* ordered Hf0.5Ti0.5CuSn2 (P4mm, tetragonal): r2SCAN energy above hull 51 meV/atom, cohesive energy 4.14 eV/atom, states at Fermi level 0.56 per eV per atom, unenhanced Sommerfeld coefficient 5.28 mJ/(mol K²), density 8.96 g/cm³, formation energy with spin-orbit coupling -0.153 eV/atom
* InCdAsS (R3m, rhombohedral): r²SCAN+rVV10 isochoric heat capacity (50 K) 36.4 J/(mol K), isochoric heat capacity (100 K) 64.4 J/(mol K), isochoric heat capacity (200 K) 87.6 J/(mol K), isochoric heat capacity (298 K) 94.0 J/(mol K), isochoric heat capacity (600 K) 98.4 J/(mol K), isochoric heat capacity (1000 K) 99.2 J/(mol K)
* V3Rh4Pd (Pmma): r2SCAN energy above hull 58 meV/atom, cohesive energy 5.34 eV/atom, states at Fermi level 0.63 per eV per atom, unenhanced Sommerfeld coefficient 11.92 mJ/(mol K²), density 10.22 g/cm³
* MoTe3S8 (R-3m, rhombohedral): PBEsol+DMFT electronic heat capacity coefficient γ 21.07 mJ/(mol K²)
* SnAg2K3Cl9 (P-3m1, trigonal): r²SCAN+rVV10 energy above hull 70 meV/atom, cohesive energy 3.12 eV/atom, states at Fermi level 0.03 per eV per atom, unenhanced Sommerfeld coefficient 1.1 mJ/(mol K²), density 3.10 g/cm³, formation energy with spin-orbit coupling -1.489 eV/atom
* ZrAu (P4/nmm): r2SCAN lowest optical phonon at the zone centre (negative if imaginary) 88.22 cm⁻¹, mean linear thermal expansion coefficient at 300 K 9.546 10⁻⁶/K, mean Grüneisen parameter at 300 K 1.931, heat capacity at constant pressure at 300 K 49.62 J/(mol K), entropy at 298.15 K 80.26 J/(mol K)
* Al12NbTi3 (Im-3m, cubic): PBEsol+DMFT electronic heat capacity coefficient γ 29.39 mJ/(mol K²)
* MgRuIr2 (P4/mmm): r2SCAN energy above hull 86 meV/atom, cohesive energy 5.74 eV/atom, states at Fermi level 0.68 per eV per atom, unenhanced Sommerfeld coefficient 6.44 mJ/(mol K²), density 14.57 g/cm³, formation energy with spin-orbit coupling -0.178 eV/atom
* Pt5Rh4Ru (P4/mmm, tetragonal): r2SCAN energy above hull 26 meV/atom, cohesive energy 5.65 eV/atom, states at Fermi level 1.50 per eV per atom, unenhanced Sommerfeld coefficient 35.4 mJ/(mol K²), density 17.06 g/cm³, cohesive energy with spin-orbit coupling 5.29 eV/atom
* NiAs-type TiAs: PBEsol+DMFT electronic heat capacity coefficient γ 5.226 mJ/(mol K²)
* ordered Ag2In2.5Ga0.5 (C2/m, monoclinic): r2SCAN energy above hull 84 meV/atom, cohesive energy 2.60 eV/atom, states at Fermi level 0.35 per eV per atom, unenhanced Sommerfeld coefficient 4.05 mJ/(mol K²), density 8.23 g/cm³
* GaIr3Y2 (R-3m, rhombohedral): r2SCAN energy above hull 11 meV/atom, cohesive energy 6.31 eV/atom, states at Fermi level 0.51 per eV per atom, unenhanced Sommerfeld coefficient 7.20 mJ/(mol K²), density 12.78 g/cm³, formation energy with spin-orbit coupling -0.890 eV/atom
* TaNiCa2O6 (P21/m, monoclinic): r²SCAN+U energy above hull 45 meV/atom, states at Fermi level 0.17 per eV per atom, unenhanced Sommerfeld coefficient 4.1 mJ/(mol K²), density 6.02 g/cm³, formation energy with spin-orbit coupling -2.777 eV/atom
* NiCo5Se8 (F-43m, cubic), same cell size and shape as Co5NiS8: PBEsol+DMFT electronic heat capacity coefficient γ 11.73 mJ/(mol K²)
* PtRb2As2 (Cmcm, orthorhombic): a learned potential, harmonic, on a structure that the potential relaxed and DFT didn't ratio of the lowest phonon gap's upper edge to its lower (1 if there is no gap) by a learned potential 1.27, zero-point energy by a learned potential 20.2 meV per atom, vibrational entropy at 298 K by a learned potential 230.5 J/(mol K)
* CuSrO2 (Cmmm, orthorhombic): PBEsol+DMFT electronic heat capacity coefficient γ 2.804 mJ/(mol K²)
* TiW2SiC4 (P3m1, trigonal), ε_biax = +1% in the (0001) plane: PBEsol+DMFT electronic heat capacity coefficient γ 11.696 mJ/(mol K²)
* BaSb (P-6m2, hexagonal): r²SCAN+rVV10 isochoric heat capacity (50 K) 30.8 J/(mol K), isochoric heat capacity (100 K) 43.4 J/(mol K), isochoric heat capacity (200 K) 48.2 J/(mol K), isochoric heat capacity (298 K) 49.0 J/(mol K), isochoric heat capacity (600 K) 49.6 J/(mol K), isochoric heat capacity (1000 K) 49.8 J/(mol K)
* NaHgPO4 (Cmcm): r²SCAN, quasi-harmonic to first order, at constant pressure, with the electrons' part, if any heat capacity at constant pressure at 300 K by r2SCAN 129.5 J/(mol K)
* SnIr2RhMg2Y3 (Amm2, orthorhombic): r2SCAN energy above hull 37 meV/atom, cohesive energy 5.06 eV/atom, states at Fermi level 0.59 per eV per atom, unenhanced Sommerfeld coefficient 12.51 mJ/(mol K²), density 8.19 g/cm³, formation energy with spin-orbit coupling -0.743 eV/atom
* VSbP2O8 (P21/m, monoclinic): r²SCAN+U vibrational entropy (50 K) 14 J/(mol K), vibrational entropy (100 K) 50 J/(mol K), vibrational entropy (200 K) 131 J/(mol K), vibrational entropy (298 K) 200 J/(mol K), vibrational entropy (600 K) 362 J/(mol K), vibrational entropy (1000 K) 503 J/(mol K)
* Hf6NiSe2 (P-62m): PBEsol+DMFT electronic heat capacity coefficient γ 10.872 mJ/(mol K²)
* Mn2La3Ge7 (Cmmm, orthorhombic): r2SCAN energy above hull 91 meV/atom, cohesive energy 4.35 eV/atom, states at Fermi level 0.60 per eV per atom, unenhanced Sommerfeld coefficient 16.9 mJ/(mol K²), density 6.69 g/cm³
* RuNi (Pmmn): PBEsol+DMFT electronic heat capacity coefficient γ 6.734 mJ/(mol K²)
* Al0.55Hf0.24Si0.21O1.09N0.42 glass: r²SCAN+rVV10 (remark: a learned potential made the glass) vibrational entropy at 300 K 1.78 k_B per atom, zero-point energy 89.1 meV/atom
* GaZnTi2 (P4/mmm, tetragonal): PBEsol+DMFT electronic heat capacity coefficient γ 13.248 mJ/(mol K²)
* PtRh4V (Cmmm, orthorhombic): r2SCAN energy above hull 5 meV/atom, cohesive energy 5.68 eV/atom, states at Fermi level 0.70 per eV per atom, unenhanced Sommerfeld coefficient 9.84 mJ/(mol K²), density 13.19 g/cm³, formation energy with spin-orbit coupling -0.325 eV/atom
* U3HgRb2S8 (Cm, monoclinic): r²SCAN+rVV10 energy above hull 113 meV/atom, cohesive energy 4.66 eV/atom, states at Fermi level 0.14 per eV per atom, unenhanced Sommerfeld coefficient 4.6 mJ/(mol K²), density 5.08 g/cm³, formation energy with spin-orbit coupling -1.453 eV/atom
* Ir4Ca3Ge4 (I-43m, cubic): r2SCAN energy above hull 0.0 meV/atom, cohesive energy 5.32 eV/atom, states at Fermi level 0.59 per eV per atom, unenhanced Sommerfeld coefficient 15.3 mJ/(mol K²), density 8.99 g/cm³, formation energy with spin-orbit coupling -0.732 eV/atom; vs experiment: Sommerfeld coefficient = 25 mJ/(mol K²) (roughly, at low temperatures, from the heat capacity, on a polycrystal)
* NdLiGeO4 (Pbcn, orthorhombic): r2SCAN vibrational entropy (50 K) 7.0 J/(mol K), vibrational entropy (100 K) 29.4 J/(mol K), vibrational entropy (200 K) 82.6 J/(mol K), vibrational entropy (298 K) 129.5 J/(mol K), vibrational entropy (600 K) 233.1 J/(mol K), vibrational entropy (1000 K) 317.8 J/(mol K)
* BeHoKF6 (P21/m, monoclinic): r2SCAN vibrational entropy (50 K) 18.9 J/(mol K), vibrational entropy (100 K) 64.8 J/(mol K), vibrational entropy (200 K) 151.2 J/(mol K), vibrational entropy (298 K) 217.8 J/(mol K), vibrational entropy (600 K) 356.4 J/(mol K), vibrational entropy (1000 K) 466.2 J/(mol K)
* IrPdO4 (I41md, tetragonal): r2SCAN energy above hull 16 meV/atom, cohesive energy 4.47 eV/atom, states at Fermi level 0.50 per eV per atom, unenhanced Sommerfeld coefficient 7.02 mJ/(mol K²), density 9.34 g/cm³, formation energy with spin-orbit coupling -0.722 eV/atom